Computed values

Within HSE06+D3(BJ), 1T-PdSe$_{2}$ (P-3m1) (at a pressure of 2 GPa) is found to have a calculated band-gap energy of 0.0 eV. In experiments on PdSe2 (distorted pyrite-type orthorhombic, Pbca) at ambient pressure, the band gap is 0.4 eV.
Within HSE06, Pb$_{3}$Mg$_{3}$Se$_{5}$Te (P3m1) (at the lattice parameters of Mg$_{3}$Hg$_{3}$Se$_{5}$Te) is found to have a calculated band-gap energy of 1.0 eV.
cristobalite-type BAsO$_{4}$ was studied in HSE06, where its calculated band-gap energy equals 6.9 eV.
Within HSE06, SnSi3 (Cmcm) (-1% biaxial strain in the (001) plane) is found to have a calculated band-gap energy of 0.0 eV.
Within HSE06, IrK$_{2}$CsO$_{4}$ (I4/mmm) is found to have a calculated band-gap energy of 1.6 eV.
ordered YSb$_{0.2}$P$_{0.8}$ (Immm) was studied in r2SCAN+SOC, where its calculated band-gap energy equals 0.0 eV.
In$_{3}$BiTe$_{2}$ (I4/mmm) was studied in r2SCAN+rVV10, where its calculated band-gap energy equals 0.0 eV.
AuKCsSb (P2$_{1}$/m) was studied in r2SCAN+rVV10, where its calculated band-gap energy equals 0.9 eV.
the (100) ordered Cs$_{0.5}$Rb$_{0.5}$BiS$_{2}$ surface (C2) (19.6 Å thin film) was studied in r2SCAN, where its calculated band-gap energy equals 2.1 eV.
Within LDA, Al$_{5}$C$_{3}$N (P6$_{3}$mc) is found to have a calculated band-gap energy of 0.8 eV. When Al5C3N (alloy, P63/mmc) is measured, the band gap is 2.2 eV.
A random solid solution of (Y$_{x}$Sc$_{1-x}$)$_{2}$O$_{3}$ (x = 0.75) (Ia-3) was studied in HSE06, where its calculated band-gap energy equals 5.7 eV.
Within HSE06, CuWNi$_{2}$ (P4/mmm) is found to have a calculated band-gap energy of 0.0 eV.
Sr3AgOsO6 (R-3c) was studied in HSE06, where its calculated band-gap energy equals 2.6 eV.
USr$_{2}$Cs$_{3}$O$_{6}$ (C2/m) was studied in HSE06, where its calculated band-gap energy equals 2.9 eV.
BeCdTe$_{2}$ (Pmc2$_{1}$) was studied in HSE06, where its calculated band-gap energy equals 2.3 eV.
Within r2SCAN, InO (I4/mmm) (at a pressure of 8 GPa) is found to have a calculated band-gap energy of 1.6 eV.